| Crystal | Space group | Case | Functional | Remark | Result | experiment |
|---|---|---|---|---|---|---|
| LaFePdSb2 | P4/nmm, no. 129 | - | PBEsol+DMFT | - | Sommerfeld coefficient γ 15.665 mJ/(mol K²) | - |
| Y6O | Pnma | - | r²SCAN | - | E_above_hull 67 meV/atom; cohesive energy E_c 4.79 eV per atom; DOS at E_F 0.74 per eV per atom; unrenormalized Sommerfeld coefficient γ_0 12.18 mJ/(mol K²); density 4.67 g cm⁻³ | - |
| Ba2GaBiO | P21/m, no. 11 | - | r2SCAN+rVV10 | - | C_V,m at 50 K 61.0 J/(mol K); C_V,m at 100 K 92.0 J/(mol K); C_V,m at 200 K 111.5 J/(mol K); C_V,m at 298 K 118.0 J/(mol K); C_V,m at 600 K 123.0 J/(mol K); C_V,m at 1000 K 124.0 J/(mol K) | - |
| Ca2Pd3PtSb4 | P-4m2, no. 115 | - | r²SCAN | - | E_above_hull 68 meV/atom; cohesive energy E_c 3.98 eV per atom; DOS at E_F 0.40 per eV per atom; unrenormalized Sommerfeld coefficient γ_0 9.5 mJ/(mol K²); density 7.94 g cm⁻³; ΔH_f (incl. SOC) -0.736 eV per atom | - |
| Sc2CoAg | P4/mmm, no. 123 | - | PBEsol+DMFT | - | Sommerfeld coefficient γ 11.832 mJ/(mol K²) | - |
| ZnTi2Te4 | C2/m, no. 12 | - | PBEsol+DMFT | - | Sommerfeld coefficient γ 24.150 mJ/(mol K²) | - |
| BaIn7 | P4/mmm, no. 123 | - | r²SCAN | - | E_above_hull 0.0 meV/atom; cohesive energy E_c 2.68 eV per atom; DOS at E_F 0.31 per eV per atom; unrenormalized Sommerfeld coefficient γ_0 5.92 mJ/(mol K²); density 6.56 g cm⁻³ | - |
| amorphous Ge32Se28Te40 | - | - | r2SCAN+rVV10 | a learned potential made the glass | vibrational entropy S_vib at 300 K 5.32 k_B per atom; ZPVE 23.6 meV/atom | - |
| HfNb5 | Cmmm | - | r²SCAN | - | E_above_hull 40 meV/atom; cohesive energy E_c 6.38 eV per atom; DOS at E_F 1.35 per eV per atom; unrenormalized Sommerfeld coefficient γ_0 19.02 mJ/(mol K²); density 9.53 g cm⁻³; ΔH_f (incl. SOC) 0.038 eV per atom | - |
| Hf2GaAl | Amm2, no. 38 | - | r²SCAN | - | E_above_hull 34 meV/atom; cohesive energy E_c 5.29 eV per atom; DOS at E_F 0.51 per eV per atom; unrenormalized Sommerfeld coefficient γ_0 4.84 mJ/(mol K²); density 10.19 g cm⁻³; ΔH_f (incl. SOC) -0.507 eV per atom | - |
| In3GaO6 | R-3 | - | r²SCAN | - | lattice vibrational entropy at 50 K 11 J/(mol K); lattice vibrational entropy at 100 K 45 J/(mol K); lattice vibrational entropy at 200 K 125 J/(mol K); lattice vibrational entropy at 298 K 196 J/(mol K); lattice vibrational entropy at 600 K 348 J/(mol K); lattice vibrational entropy at 1000 K 470 J/(mol K) | - |
| Hf2ZrB6 | P6/mmm, no. 191 | - | r²SCAN | - | E_above_hull 1 meV/atom; cohesive energy E_c 7.24 eV per atom; DOS at E_F 0.08 per eV per atom; unrenormalized Sommerfeld coefficient γ_0 1.80 mJ/(mol K²); density 9.45 g cm⁻³; ΔH_f (incl. SOC) -1.066 eV per atom | - |
| MoCo3NiSi7 | Pmm2 | - | PBEsol+DMFT | - | Sommerfeld coefficient γ 8.28 mJ/(mol K²) | - |
| Ni3Sn | Pmmn, no. 59 | - | PBEsol+DMFT | - | Sommerfeld coefficient γ 7.616 mJ/(mol K²) | Ni3Sn (P63/mmc): Sommerfeld coefficient = 9 mJ/(mol K²) (from the heat capacity, on a polycrystal) |
| BaZnIn6 | P4/mmm, no. 123 | - | r²SCAN | - | E_above_hull 7 meV/atom; cohesive energy E_c 2.56 eV per atom; DOS at E_F 0.28 per eV per atom; unrenormalized Sommerfeld coefficient γ_0 5.36 mJ/(mol K²); density 6.69 g cm⁻³ | - |
| Ti6PdPb | Pm-3, no. 200 | - | GGA-PBEsol | - | lowest zone-center optical phonon frequency (negative if imaginary) 105.7 1/cm; average linear CTE at 300 K 10.41 ×10⁻⁶ K⁻¹; heat-capacity-weighted average of the mode Grüneisen parameters at 300 K 1.719; constant-pressure heat capacity at 300 K 195.68 J/(mol K); entropy S at T = 298.15 K 255.76 J/(mol K) | - |
| ScWOs | Cmcm, no. 63 | - | r2SCAN+rVV10, harmonic, at constant volume | - | constant-volume heat capacity at 298 K (r2SCAN, harmonic approximation) 70.8 J/(mol K) | - |
| FeSnSbO6 | P42nm | - | r2SCAN+U | - | lattice vibrational entropy at 50 K 5.4 J/(mol K); lattice vibrational entropy at 100 K 29.7 J/(mol K); lattice vibrational entropy at 200 K 92.7 J/(mol K); lattice vibrational entropy at 298 K 151.2 J/(mol K); lattice vibrational entropy at 600 K 282.6 J/(mol K); lattice vibrational entropy at 1000 K 391.5 J/(mol K) | - |
| RhP | Cmcm | - | PBEsol+DMFT | - | Sommerfeld coefficient γ 2.886 mJ/(mol K²) | - |
| ZnBe2Te3 | Cc, no. 9 | - | r²SCAN | - | C_V,m at 50 K 45.0 J/(mol K); C_V,m at 100 K 81.0 J/(mol K); C_V,m at 200 K 116.4 J/(mol K); C_V,m at 298 K 131.4 J/(mol K); C_V,m at 600 K 144.6 J/(mol K); C_V,m at 1000 K 147.6 J/(mol K) | - |
| LiB13C2 | Imma | - | r²SCAN | - | lattice vibrational entropy at 50 K 2 J/(mol K); lattice vibrational entropy at 100 K 11 J/(mol K); lattice vibrational entropy at 200 K 48 J/(mol K); lattice vibrational entropy at 298 K 104 J/(mol K); lattice vibrational entropy at 600 K 278 J/(mol K); lattice vibrational entropy at 1000 K 451 J/(mol K) | - |
| Ti2V4CoGa3 | R-3m | double counting: fixed, bands: pbesol, kelvin: 600 | PBEsol+DMFT at 600 K with a fixed double counting | - | DMFT magnetic-ion character of the band-edge states (lesser of the two edge values, 0 if there is no gap or a broad band defines it) 0.00 %; electronic heat capacity coefficient by DMFT 44 mJ/(mol K²) | - |
| W2N3 | P63/mmc, no. 194 | - | r2SCAN+rVV10 | - | E_above_hull 380 meV/atom; cohesive energy E_c 6.48 eV per atom; DOS at E_F 0.37 per eV per atom; unrenormalized Sommerfeld coefficient γ_0 4.35 mJ/(mol K²); density 12.22 g cm⁻³; ΔH_f (incl. SOC) -0.216 eV per atom | - |
| amorphous Al0.5Hf0.5OxNy (N/(N+O) = 0.18) | - | - | r2SCAN+rVV10 | a learned potential made the glass | vibrational entropy S_vib at 300 K 2.06 k_B per atom; ZPVE 78.6 meV/atom | - |
| TiW4 | I4/m, no. 87 | - | PBEsol+DMFT | - | Sommerfeld coefficient γ 6.950 mJ/(mol K²) | - |
| NiCr2Te4 | Fd-3m, no. 227 | - | r²SCAN | - | E_above_hull 32 meV/atom; cohesive energy E_c 3.31 eV per atom; DOS at E_F 0.60 per eV per atom; unrenormalized Sommerfeld coefficient γ_0 9.94 mJ/(mol K²); density 6.56 g cm⁻³; ΔH_f (incl. SOC) -0.346 eV per atom | - |
| cubic BaFeO3 | Pm-3m, no. 221 | - | r2SCAN+U | - | E_above_hull 48 meV/atom; DOS at E_F 0.17 per eV per atom; unrenormalized Sommerfeld coefficient γ_0 2.05 mJ/(mol K²); density 6.44 g cm⁻³ | BaFeO3 (perovskite type): density = 6.303 g/cm³ (X-ray cell volume) |
| Cs3Tb2Br9 | R-3c, no. 167 | - | r2SCAN+rVV10 | - | lattice vibrational entropy at 50 K 185 J/(mol K); lattice vibrational entropy at 100 K 368 J/(mol K); lattice vibrational entropy at 200 K 591 J/(mol K); lattice vibrational entropy at 298 K 725 J/(mol K); lattice vibrational entropy at 600 K 967 J/(mol K); lattice vibrational entropy at 1000 K 1145 J/(mol K) | - |
| Ca2YAu6 | C2/m, no. 12 | - | r²SCAN | - | E_above_hull 87 meV/atom; cohesive energy E_c 3.93 eV per atom; DOS at E_F 0.37 per eV per atom; unrenormalized Sommerfeld coefficient γ_0 7.74 mJ/(mol K²); density 11.75 g cm⁻³; ΔH_f (incl. SOC) -0.718 eV per atom | - |
| Li2Sn(OH)6 | P21/c, no. 14 | - | r²SCAN | - | C_V,m at 50 K 22 J/(mol K); C_V,m at 100 K 69 J/(mol K); C_V,m at 200 K 150 J/(mol K); C_V,m at 298 K 204 J/(mol K); C_V,m at 600 K 280 J/(mol K); C_V,m at 1000 K 315 J/(mol K) | - |
| CrB-type NbB | - | ε_biax = -1.6% in the (001) plane | PBEsol+DMFT | - | Sommerfeld coefficient γ 1.212 mJ/(mol K²) | unstrained NbB (Cmcm): Sommerfeld coefficient = 1.55 mJ/(mol K²) |
| Ga2BSb3 | P3m1, no. 156 | - | GGA-PBEsol | - | entropy S at T = 298.15 K 200.28 J/(mol K) | - |